YbZn11 (space group I41/amd) by r2SCAN (remark: metallic, and in good metals electrons carry most of the heat) → bulk over shear modulus 1.65, longitudinal sound speed 4.47 km/s, transverse sound speed 2.59 km/s, mean sound speed 2.88 km/s, Debye temperature 345 K, minimum lattice thermal conductivity 0.87 W/(m K)
C5H5NO3 (space group Pnma) by rVV10 → lowest optical phonon at the zone centre (negative if imaginary) -50.70 cm⁻¹
Mg3O6Te (space group R-3), Tm substitutional on Mg by r2SCAN with HSE06 band edges (remark: further charges may be stable) → unpaired electrons outside 4f shells (charge +1) 0.00, unpaired electrons outside 4f shells (charge 0) 1
alpha-GeTe (space group R3m), +0.5% uniaxial strain along [1-100] by PBEsol → lowest optical phonon at the zone centre (negative if imaginary) 69.96 cm⁻¹
As2Cr3O2Sr2 (space group I4/mmm), isolated Cu impurity by r2SCAN (remark: it replaces Cr; with a chemical potential of -0.24 eV for the replaced atom) → heat of solution from its element 0.02 eV
CdHgTe2 (space group Pmn21) by PBEsol → energy of formation -0.21 eV per atom
AuBiO5S (space group C2/c) by r2SCAN+rVV10 → energy of formation -1.14 eV per atom
Eu4FNa5O16Si4 (space group I-4) by r2SCAN → energy of formation -2.94 eV per atom
Ce2HLiO3 (space group Immm) by r2SCAN → elastic constant (C11) 250 GPa, elastic constant (C12) 48.5 GPa, elastic constant (C13) 83.3 GPa, elastic constant (C22) 243 GPa, elastic constant (C23) 82.0 GPa, elastic constant (C33) 260 GPa
PbSe2 (space group I4/mcm) by r2SCAN+rVV10 → volume 26.8 Å³ per atom
GePtZr4 (space group I422) by OFR2 → energy of formation -0.73 eV per atom
GdKO4Si (space group Pnma) by an estimate of Ce³⁺'s light (PBEsol ΔSCF and a learned potential's force constants) → estimated Stokes shift of Ce³⁺ 0.46 eV, estimated width of each of Ce³⁺'s two emission bands at 300 K 285 meV
Ni2Sc2Zn (space group C2/c) by r2SCAN → interband ε2 (0.5 eV) 86, interband ε2 (0.75 eV) 51, interband ε2 (1 eV) 38, interband ε2 (1.25 eV) 29, interband ε2 (1.5 eV) 25, interband ε2 (2 eV) 18
film of In2Ge2O7(010) on SrMg2As2(0001) by r2SCAN+rVV10 with HSE06 band edges → valence offset (film less substrate) -3.31 eV, conduction offset (film less substrate) -1.29 eV
Ag6MgSn2 (space group P42/mnm) by r2SCAN → mean Bader basin volume (Mg) 6.4 Å³, mean Bader basin volume (Ag) 19.5 Å³, mean Bader basin volume (Sn) 23.4 Å³
CsSe3YZn (space group Cmcm), evaluated at temperature T = 300 K by r2SCAN+rVV10 → lattice thermal conductivity within one 100 nm grain (a) 2.1 W/(m K), lattice thermal conductivity within one 100 nm grain (b) 0.59 W/(m K), lattice thermal conductivity within one 100 nm grain (c) 1.3 W/(m K)
O2S (space group P1), under 0.5 GPa by HSE06+D3 → lattice constant a 3.956 Å, lattice constant b 4.925 Å, lattice constant c 6.088 Å, density 1.934 g/cm³, mean distance to the nearest neighbour 1.422 Å, shortest distance from S to its first shell of neighbours 1.420 Å [experimental value: O2S (phase not stated) at ambient pressure: density 1.928 g/cm³ (82 K)]
Pt2Se6Sn, Pb substitutional on Sn in a sheet, sublattice concentration 1/4 by HSE06 → calculated widest gap near the Fermi level 1.881 eV, calculated gap between filled and empty levels 1.881 eV
PuSi2 (space group P6/mmm) by rMS-RPBEl (remark: not the ground state) → net moment 1.83 μB per atom
HfZr2C3 (space group P-3m1), (10-12) surface by the study of adsorption in HSE06 (starting from r2SCAN's structures) → adsorption energy of H by HSE06 -0.74 eV, adsorption energy of OH by HSE06 0.12 eV, adsorption energy of H less that of OH by HSE06 -0.86 eV
Te3Y2 (space group C2/m) by r2SCAN+rVV10 → elastic constant (C11) 72.5 GPa, elastic constant (C12) 17.5 GPa, elastic constant (C13) 22.7 GPa, elastic constant (C22) 72.3 GPa, elastic constant (C23) 22.6 GPa, elastic constant (C33) 60.2 GPa
Ba3Cl3F6In (space group P63/m) by r2SCAN → strongest infrared line 169 cm-1, strongest infrared line's intensity 392 km/mol, total infrared intensity 2597 km/mol, highest polar longitudinal frequency 452 cm-1
FeO5PZn (space group Cc) by r2SCAN+U → electron mass (along b) 46 m_e, electron mass (along [101]) 50 m_e
Mn6GaGe (space group P-6m2) by r2SCAN → states at the Fermi level per eV per atom of its element (Mn 3d) 0.68, states at the Fermi level per eV per atom of its element (Ga 4s) 0.019, states at the Fermi level per eV per atom of its element (Ga 4p) 0.25, states at the Fermi level per eV per atom of its element (Ge 4s) 0.024, states at the Fermi level per eV per atom of its element (Ge 4p) 0.20